Calculated properties

Sc₂Ti₃O₉ in C2/m
functional: G₀W₀@r2SCAN
theoretical G₀W₀ gap: 3.18 eV

Ba₂InO₃F in P4/nmm
functional: G₀W₀@r2SCAN
theoretical G₀W₀ gap: 4.32 eV
experiment: band gap 4.28 eV (powder, diffuse reflectance)

Na7LiPt8As8S16 in P1, against: InP
functional: G₀W₀@r2SCAN
theoretical G₀W₀ gap: 2.62 eV